DFT results

* tetragonal La2BiNF (I-4m2): r2SCAN mean atomic volume 24.0 Å3/atom
* trigonal nickel diselenide (P-3m1): r²SCAN+rVV10 mean atomic volume 18.1 Å3/atom; vs lab value: NiSe2 (Pa-3): volume = 17.65 Å³/atom (diffraction)
* trigonal boron monoselenide (P-3m1): optPBE-vdW mean atomic volume 17.1 Å3/atom
* tetragonal Hf4ZrIr5 (P4/mmm): r2SCAN mean atomic volume 17.3 Å3/atom
* monoclinic TaNiPt (C2/m), (001) biaxial strain, ε = +3%: r2SCAN mean atomic volume 15.2 Å3/atom
* tetragonal Li2Ti2CoIrSi2 (P-4m2): r2SCAN mean atomic volume 12.4 Å3/atom
* triclinic BaLuCr2O6 (P1): PBE+U mean atomic volume 11.9 Å3/atom
* tetragonal MgZr2Ga (P4/mmm): r2SCAN mean atomic volume 20.0 Å3/atom